BaSr2RhO5 (space group Immm)
functional: r²SCAN
isochoric heat capacity (50 K): 39.6 J/(mol K)
isochoric heat capacity (100 K): 95.4 J/(mol K)
isochoric heat capacity (200 K): 161.1 J/(mol K)
isochoric heat capacity (298 K): 189.0 J/(mol K)
isochoric heat capacity (600 K): 214.2 J/(mol K)
isochoric heat capacity (1000 K): 220.5 J/(mol K)

Sc3Pd2Ru (space group P4/mmm)
functional: PBEsol+DMFT
electronic heat capacity coefficient γ: 9.672 mJ/(mol K²)

MnIr2Al3 (space group P4/mmm), (110) biaxial strain, ε = -3.6%
functional: PBEsol+DMFT
electronic heat capacity coefficient γ: 30.960 mJ/(mol K²)

Ca3NiSn4 (space group Pmmn)
functional: r²SCAN
energy above hull: 125 meV/atom
cohesive energy: 3.48 eV/atom
states at Fermi level: 0.52 per eV per atom
unenhanced Sommerfeld coefficient: 9.76 mJ/(mol K²)
density: 5.19 g/cm³
formation energy with spin-orbit coupling: -0.492 eV/atom

La4Sb2N (space group I4/mmm)
functional: r2SCAN+rVV10
energy above hull: 64 meV/atom
cohesive energy: 5.22 eV/atom
states at Fermi level: 0.61 per eV per atom
unenhanced Sommerfeld coefficient: 10.08 mJ/(mol K²)
density: 6.59 g/cm³
formation energy with spin-orbit coupling: -1.324 eV/atom

MgNiO2 (space group I41/amd)
functional: r2SCAN+U
isochoric heat capacity (50 K): 4.0 J/(mol K)
isochoric heat capacity (100 K): 22.0 J/(mol K)
isochoric heat capacity (200 K): 58.4 J/(mol K)
isochoric heat capacity (298 K): 76.8 J/(mol K)
isochoric heat capacity (600 K): 93.2 J/(mol K)
isochoric heat capacity (1000 K): 97.2 J/(mol K)

Ti2ZrSe4Te2 (space group P-3m1)
functional: PBEsol+DMFT
electronic heat capacity coefficient γ: 5.913 mJ/(mol K²)

Co7Sn (space group Fm-3m), uniaxial [110] strain of +2.4%, laterally clamped
functional: PBEsol+DMFT
electronic heat capacity coefficient γ: 91.52 mJ/(mol K²)

Zr5Ir6In (space group Immm)
functional: r²SCAN
energy above hull: 73 meV/atom
cohesive energy: 6.95 eV/atom
states at Fermi level: 0.62 per eV per atom
unenhanced Sommerfeld coefficient: 17.5 mJ/(mol K²)
density: 13.63 g/cm³
formation energy with spin-orbit coupling: -0.803 eV/atom

MnFe3Ge4 (space group R3)
functional: PBEsol+DMFT
electronic heat capacity coefficient γ: 61.456 mJ/(mol K²)

NaLi4F5 (space group R-3m)
functional: r2SCAN, harmonic
ratio of the lowest phonon gap's upper edge to its lower (1 if there is no gap) by r2SCAN: 1
zero-point energy by r2SCAN: 57.0 meV per atom
vibrational entropy at 298 K by r2SCAN: 191 J/(mol K)
harmonic heat capacity per volume at 298 K by r2SCAN: 3.92 MJ/(m³·K)

Ti9Cd2Tl2Al2C5 (space group R3m)
functional: r2SCAN+rVV10, harmonic, at constant volume
harmonic heat capacity at 298 K by r2SCAN: 400 J/(mol K)

Ga2B4N3P3 (space group C222)
functional: GGA-PBEsol
lowest optical phonon at the zone centre (negative if imaginary): 119.2 cm⁻¹
mean linear thermal expansion coefficient at 300 K: 4.630 10⁻⁶/K
mean Grüneisen parameter at 300 K: 1.028
heat capacity at constant pressure at 300 K: 190.8 J/(mol K)
entropy at 298.15 K: 153.7 J/(mol K)

B20 NiSi (space group P213), ε_[111] = -1.2%, uniaxial
functional: PBEsol+DMFT
electronic heat capacity coefficient γ: 1.374 mJ/(mol K²)
expt.: unstrained NiSi (Pnma): Sommerfeld coefficient = 1.73 mJ/(mol K²)

Ba2AgO2F (space group R-3m)
functional: PET-OMAD-S (machine-learned potential)
lowest optical phonon at the zone centre (negative if imaginary): 44.13 cm⁻¹
mean linear thermal expansion coefficient at 300 K: 19.29 10⁻⁶/K
mean Grüneisen parameter at 300 K: 1.646
heat capacity at constant pressure at 300 K: 139.20 J/(mol K)
entropy at 298.15 K: 213.24 J/(mol K)

PbSe2 (space group Fd-3m)
functional: r2SCAN, harmonic, at constant volume
harmonic heat capacity at 298 K by r2SCAN: 72.9 J/(mol K)

BaOs4Sb12 skutterudite
functional: r²SCAN
energy above hull: 0.0 meV/atom
cohesive energy: 4.06 eV/atom
states at Fermi level: 0.75 per eV per atom
unenhanced Sommerfeld coefficient: 30.1 mJ/(mol K²)
density: 9.43 g/cm³
formation energy with spin-orbit coupling: -0.230 eV/atom
expt.: Sommerfeld coefficient = 46.1 mJ/(mol K²) (filled skutterudite, C/T extrapolated to 0 K)

Li2AmN2 (space group P-3m1)
functional: r²SCAN
energy above hull: 0.0 meV/atom
cohesive energy: 3.89 eV/atom
states at Fermi level: 0.18 per eV per atom
unenhanced Sommerfeld coefficient: 2.15 mJ/(mol K²)
density: 8.22 g/cm³
formation energy with spin-orbit coupling: -0.959 eV/atom

PdAl2 (space group Fm-3m)
functional: r²SCAN
mean linear thermal expansion coefficient at 300 K: 9.494 10⁻⁶/K
mean Grüneisen parameter at 300 K: 1.547
heat capacity at constant pressure at 300 K: 70.02 J/(mol K)
entropy at 298.15 K: 85.92 J/(mol K)

LaNb2Ge2 (space group I4/mmm)
functional: r²SCAN
energy above hull: 23 meV/atom
cohesive energy: 5.59 eV/atom
states at Fermi level: 0.32 per eV per atom
unenhanced Sommerfeld coefficient: 3.80 mJ/(mol K²)
density: 7.47 g/cm³

Pd7GaAs2 (space group I4/mmm)
functional: r²SCAN
energy above hull: 31 meV/atom
cohesive energy: 4.16 eV/atom
states at Fermi level: 0.29 per eV per atom
unenhanced Sommerfeld coefficient: 6.9 mJ/(mol K²)
density: 10.09 g/cm³

Ba4GdMn3O12 (space group R-3m)
functional: r2SCAN+U
energy above hull: 15 meV/atom
states at Fermi level: 0.48 per eV per atom
unenhanced Sommerfeld coefficient: 22.4 mJ/(mol K²)
density: 6.30 g/cm³

YScAuIn (space group F-43m)
functional: r²SCAN
energy above hull: 88 meV/atom
cohesive energy: 4.17 eV/atom
states at Fermi level: 0.55 per eV per atom
unenhanced Sommerfeld coefficient: 5.20 mJ/(mol K²)
density: 8.05 g/cm³
formation energy with spin-orbit coupling: -0.687 eV/atom

Sc5InN6 (space group P-3m1)
functional: PET-OMAD-S (machine-learned potential)
lowest optical phonon at the zone centre (negative if imaginary): 90.51 cm⁻¹
mean linear thermal expansion coefficient at 300 K: 8.130 10⁻⁶/K
mean Grüneisen parameter at 300 K: 1.693
heat capacity at constant pressure at 300 K: 235.3 J/(mol K)
entropy at 298.15 K: 213.1 J/(mol K)